First-principles data

Task: estimate the r2SCAN result for Zr₂MoN in P6₃/mmc, hexagonal.
Answer: volume 16.0 Å³/atom

Q: What does PET-OMat-S (machine-learned potential) give for KLaS2 in R-3m?
A: The volume is 29.4 Å³/atom.
Experimentally, it has a volume of 28.79 Å³/atom (300 K, diffraction).